First-principles data

formula, space group, system, functional, remark, volume [Å³ per atom], experimental value
PdPb2, I4/mcm, +1% biaxial strain in the (001) plane, r2SCAN+rVV10, -, 23.4, unstrained PdPb2 (I4/mcm): volume = 22.95 Å³/atom (diffraction)
body-centered cubic Na, -, -, PET-MAD-S 1.6 (machine-learned potential), -, 37.6, "volume = 39.49 Å³/atom (293 K, diffraction)"
ThTiCl8, C2, -, r2SCAN+rVV10, -, 28.2, -
STeZn2, R3m, (0001) plane strained biaxially by +1.5%, PBE+D3(BJ), -, 24.0, -
chromium titanium nitride CrTiN2, I41/amd, -, r2SCAN, -, 9.2, -
nickel manganese oxide Ni2MnO4, C2/c, -, r2SCAN+U, -, 10.2, -
Pd2Sn intermetallic, P63/mmc, -, PBE, -, 17.2, -
NaPtB, P63/mmc, -, r2SCAN, -, 16.9, -
potassium magnesium arsenide KMgAs, P4/nmm, -, r2SCAN, -, 26.7, -
lithium iron zinc oxide Li3Fe4ZnO8, P-1, -, PBE+U, -, 9.6, -
copper zinc gallium telluride CuZn2GaTe4, Pmn21, -, r2SCAN+rVV10, -, 27.5, -
BP, P63/mmc, -, GFN1-xTB (tight binding), doubtful: it relaxed to a cell whose proportions differ from the given one's by over 8%, 10.7, BP (F-43m): volume = 11.68 Å³/atom (diffraction)
AgBSe4Tl2, P-1, -, PBEsol, -, 24.1, -
CuHgSI, Pna21, -, r2SCAN, -, 26.5, volume = 26.18 Å³/atom (diffraction)
CdHg2O6Te2, R3, -, r2SCAN, -, 19.6, -
CGaTi2 MAX phase, -, -, PBE, -, 13.8, -